SrRu2Ga5 (Immm), on the lattice of SrCo2Ga5 by PBEsol => calculated bandgap 0.0 eV
BrHOPb (P6_3mc, #186) by MS2 => calculated bandgap 3.1 eV
pyrargyrite Ag3SbS3 (R3c) by HSE06 => calculated bandgap 1.5 eV [measured: band gap 1.91 eV (single crystal, 300 K, optical absorption edge)]
Ca3Pa2PuP6 (C2/m) by HSE06 => calculated bandgap 0.0 eV
MnO9P3 (Cc, #9) by HSE06 => calculated bandgap 3.2 eV
Br6LiNaNp (P-31c, #163) by HSE06 => calculated bandgap 3.0 eV
Cs3La2BiSe6 (C2/m) by HSE06 => calculated bandgap 3.1 eV
Al3Mg2O8Sc (R-3m, #166) by PBEsol => calculated bandgap 4.5 eV
CrP2RbS6Se (C2, #5) by HSE06 => calculated bandgap 3.1 eV
CuLaPb (P6_3/mmc, #194) by r2SCAN => calculated bandgap 0.0 eV
NbVNi6 (P-6m2) by HSE06 => calculated bandgap 0.0 eV
ordered Cs0.5Na2.5Sb (Immm, #71) by r²SCAN+rVV10 => calculated bandgap 0.5 eV
AuBa2O6Sc (Fm-3m, #225) by r2SCAN => calculated bandgap 1.7 eV
C15H12N6OPbS2 (P-1, #2) by HSE06 => calculated bandgap 3.2 eV
Mn2Sn2Y (Fmmm, #69) by PBEsol => calculated bandgap 0.0 eV
ordered Sn0.25Ge0.75O2 (Cmmm, #65) by HSE06 => calculated bandgap 3.4 eV